- Mo2FeRbO8 (P-3): r2SCAN+U maximum magnetic moment on an individual atom 4.05 μ_B, saturation magnetization 0.00 T, energy change from FM to the most stable non-FM ordering -2 meV per magnetic atom; vs expt.: ordered moment = 3.9 μB (for Fe)
- MoCrAt6 (R3): r2SCAN+rVV10 fit to orders, Monte Carlo Curie temperature from exchange parameters fitted to energies of magnetic configurations 121 K
- KCu2S2 (I4/mmm): rev-vdW-DF2 average volume per atom 18.9 Å³ per atom
- epsilon-Fe2O3: r2SCAN+U net spin moment 0.00 μ_B/atom; vs expt.: Fe2O3 (Pna21): saturation moment per atom = 0.09378 μB (nanostructure, 5 K, SQUID magnetometry)
- LiBrO3 (R3m): r²SCAN enthalpy of formation -0.55 eV atom⁻¹; vs expt.: LiBrO3 (phase not stated): formation enthalpy = -356.4 kJ/mol (single crystal, 298 K)
- hexagonal Rb3Sb (P6_3/mmc), -2.4% biaxial strain in the (0001) plane: rSCAN computed smallest direct gap 0.602 eV; vs expt.: Rb3Sb (cubic, Li3Bi type, Fm-3m): band gap = 1.0 eV (p-type)
- YRbS2 (R-3m), -0.8% biaxial strain in the (0001) plane: PBEsol elastic stiffness constant C33 87.29 GPa, elastic stiffness constant C44 28.83 GPa, E_strained − E_unstrained 1.078 meV atom⁻¹, average in-plane stress (tensile positive) -0.807 GPa, isotropic Poisson ratio (VRH) 0.248, longitudinal wave velocity of the polycrystalline aggregate 4.808 km s⁻¹
- RbYTe2 (P63/mmc): Boltzmann equation in r2SCAN+rVV10 average lattice thermal conductivity at room temperature (r2SCAN+rVV10) 2.72 W m⁻¹ K⁻¹
- SmOAt (P4/nmm): HSE06 (remark: 4f levels left out) computed bandgap energy 3.84 eV
- Cs2PdIrO4 (C2/m): r²SCAN mass density 5.70 g/cc, cohesion energy 4.09 eV atom⁻¹
- VCrO4 (Cc): HSE06+D3 computed bandgap energy 2.32 eV; vs expt.: VCrO4 (phase II): band gap = 2.6 eV
- VZr2CN2 (P3m1): PBEsol minimum optical phonon frequency ω_min at the Γ point (imaginary modes negative) 140.7 cm^-1
- InAlI4 (I41/a), temperature: 300, bands: hse06, carriers: holes, doping: 19: derived from HSE06 and from r2SCAN's bands fitted to HSE06's (with spin-orbit coupling) computed fundamental gap including spin–orbit effects 2.96 eV
- ThCu2P2 (P-3m1): r²SCAN electronic dielectric constant 20.85, frequency of the lowest Γ-point optical mode 85 cm^-1, wavenumber of the highest vibrational mode at the Brillouin zone center with TO–LO splitting 336 cm^-1
- rock-salt ScP: PBEsol mean density of states in a window of roughly ±0.2 eV centred on E_F 0.131 states/eV per atom, arithmetic mean of the Voigt and Reuss shear moduli 67.17 GPa, modulus of elasticity (Hill average) 166.0 GPa, elastic stiffness constant C11 241.8 GPa, elastic stiffness constant C12 35.89 GPa, elastic stiffness constant C44 50.13 GPa
- MgLi2H4 (Cmmm): r²SCAN net spin moment 0.00 μ_B/atom